DFT results

Calculations on TaSbNb₂C₂S₂ (space group No. 31) (SL with (m, n) = (2, 2)) with AM05 yield a calculated energy band gap of 0.00 eV.

Calculations on HfZrN₂ (space group No. 123) with DFT (PBEsol) yield a bulk modulus of 280 GPa.

Calculations on sederholmite (NiSe) with RPBE yield a V/N of 16.1 Å³ per atom. When it is measured, the volume is 15.51 Å³/atom (diffraction).

Calculations on LaRh₄Sn₁₂ (space group No. 204) with DFT-LDA yield a crystallographic density Dx of 8.30 g/cm3 and a density of states at the Fermi level of 0.58 per eV per atom.

With GFN1-xTB (tight binding), we obtain for a Vac_Se× center (site 4 of 4) in WMo₃S₄Se₄ (space group No. 6) (24-atom host supercell) (remark: doubtful: it relaxed to a cell whose proportions differ from the given one's by over 8%) a calculated widest band gap in the vicinity of the Fermi level of 0.459 eV and a calculated E_LUMO − E_HOMO of 0.459 eV.

Calculations on NaNCO (space group No. 160) with SevenNet-0 (machine-learned potential) yield a V/N of 14.7 Å³ per atom. Experimentally, it has a volume of 13.93 Å³/atom (diffraction).

Calculations on Ti₄WSb (space group No. 65) with r2SCAN meta-GGA yield a crystallographic density Dx of 8.04 g/cm3, a formation energy ΔEcp relative to the most competing phases of 166 meV/atom, an atomization energy per atom of 5.02 eV/atom and a density of states at the Fermi level of 0.82 per eV per atom.

With DFT (PBEsol), we obtain for ZrNbN2 (space group P-6m2) a phonon-induced electrical resistivity parallel to the basal plane at room temperature of 31.94 micro-ohm cm, a c-axis resistivity due to electron-phonon scattering at room temperature of 15.50 micro-ohm cm, an electron-phonon coupling strength λ of 0.432 and a conduction-electron mean free path at room temperature of 6.134 nm.